First-principles data

TlCo2AlO6 (space group C2/m, #12)
functional: r2SCAN+rVV10
volume per atom: 11 A^3/atom

CaCu2Si2 (space group I4/mmm, #139)
functional: r2SCAN+rVV10
volume per atom: 16 A^3/atom
observed: volume = 16.32 Å³/atom (diffraction)

La2SeS2 (space group Pnma, #62)
functional: HSE06
volume per atom: 26 A^3/atom

HgF (space group I4/mmm)
functional: r2SCAN+D4
volume per atom: 18 A^3/atom
observed: volume = 18.25 Å³/atom (diffraction)

Cs2CrVF6 (space group C2/m, #12)
functional: r2SCAN+U
volume per atom: 19 A^3/atom

Li2CuSi (space group P63/mmc, #194)
functional: PBE
volume per atom: 15 A^3/atom

zinc-blende silicon carbide, (001) in-plane biaxial strain of -0.5%
functional: Tersoff (force field)
volume per atom: 10 A^3/atom
observed: unstrained SiC (F-43m): volume = 10.35 Å³/atom (diffraction)

Li2BiSbO6 (space group C2, #5)
functional: r2SCAN
volume per atom: 12 A^3/atom

Zr2GeSiS2 (space group P-4m2), -1.6% biaxial strain in the (001) plane
functional: PBEsol
volume per atom: 17 A^3/atom

Cs2Na3TaO5 (space group C2/c, #15)
functional: r2SCAN
volume per atom: 17 A^3/atom

HfZrAlN3 (space group I4mm, #107)
functional: r2SCAN
volume per atom: 11 A^3/atom

Ba2SrI6 (space group I4/mmm, #139)
functional: r2SCAN+rVV10
volume per atom: 45 A^3/atom

rock-salt hafnium nitride (space group Fm-3m, #225), uniaxial strain ε = +2% along [001]
functional: SevenNet-l3i5 (machine-learned potential)
volume per atom: 12 A^3/atom
observed: unstrained HfN (Fm-3m): volume = 11.53 Å³/atom (diffraction)

Hf2Ge (space group I4/mcm, #140)
functional: PET-OMAD-S (machine-learned potential)
volume per atom: 19 A^3/atom

cubic perovskite CsHgF3
functional: PBEsol
volume per atom: 19 A^3/atom
observed: volume = 19.09 Å³/atom (diffraction)

RbAg2NbS4 (space group C2, #5)
functional: r2SCAN+rVV10
volume per atom: 28 A^3/atom

Na2WTcO6 (space group P21/c, #14)
functional: r2SCAN+U
volume per atom: 11 A^3/atom

HfTiB2 (space group P21/m, #11)
functional: r2SCAN
volume per atom: 12 A^3/atom

ScAg2Al (space group Fm-3m, #225)
functional: r2SCAN
volume per atom: 18 A^3/atom
observed: volume = 17.68 Å³/atom (diffraction)

ScTaIr4Si2 (space group Amm2, #38)
functional: r2SCAN
volume per atom: 15 A^3/atom

α-lithium oxide
functional: PBE+D3
volume per atom: 8 A^3/atom
observed: volume = 8.18 Å³/atom (diffraction)

CaAgAsO4 (space group Cmcm, #63)
functional: r2SCAN
volume per atom: 14 A^3/atom

antifluorite Na2Se (space group Fm-3m), at 0.5 GPa
functional: LDA
volume per atom: 24 A^3/atom
observed: Na2Se (Fm-3m) at ambient pressure: volume = 26.31 Å³/atom (diffraction)

beta-diniobium nitride (space group P-31m, #162)
functional: r2SCAN
volume per atom: 13 A^3/atom